crystal	symmetry	case	functional	remark	result	experimental value
Rb3ErP2O8	P-3m1	-	PBEsol+U	-	maximum local spin moment 2.951 Bohr magnetons	-
SbVO4	I41md	-	LDA	doubtful: the moment doesn't fit the electron count, so bands are partly filled on this k-mesh	maximum local spin moment 1.974 Bohr magnetons	-
InCdTiCl6(11-20) slab	P312	t_film = 13.2 Å	r2SCAN+rVV10	-	maximum local spin moment 0.863 Bohr magnetons	-
cubic hafnium pyrovanadate	Pa-3	point defect C_O (next to 2 V), 1 out of 28	r2SCAN	doubtful: two programs disagree under PBEsol	maximum local spin moment 0.989 Bohr magnetons	-
Ag2CuF4	Cmce	+0.5% biaxial strain in the (001) plane	HSE06	-	maximum local spin moment 0.768 Bohr magnetons	-
CrPt3	P63/mmc	up-up-down-down magnetic structure	PBEsol	-	maximum local spin moment 2.489 Bohr magnetons; total energy with respect to the solution started from parallel spins 11.99 meV per Cr atom; average DOS within approximately ±0.4 eV of the Fermi level 1.338 states/eV per atom	CrPt3 (Pm-3m): ordered moment = 2.22 μB (for Cr, 300 K, ordered alloy)
wolframite-type nickel molybdate	-	-	PBEsol+U	-	maximum local spin moment 1.725 Bohr magnetons	NiMoO4 (C2/m): ordered moment = 1.62 μB (for Ni, 1.5 K, neutron powder diffraction)
KRhF6	R-3m	(11-20) surface, 11.3 Å film	HSE06	-	maximum local spin moment 1.367 Bohr magnetons	-
Co2CrGaO6	R3	-0.8% biaxial strain parallel to (0001)	HSE03	-	maximum local spin moment 2.813 Bohr magnetons; median of the optical transition energies 4.260 eV	-
Cs2MoF5	P4/mmm	-1.5% biaxial strain parallel to (001)	LDA	not the ground state	maximum local spin moment 2.516 Bohr magnetons	-
YMn3Al3GaO12	R-3	magnetic ordering: UUD	HSE06	-	maximum local spin moment 3.814 Bohr magnetons; energy relative to the solution from a ferromagnetic initial guess -9.596 meV per Mn atom	-
LaCrS3(001) slab	Pnma	t_film = 19.4 Å	optB88-vdW	-	maximum local spin moment 3.055 Bohr magnetons	-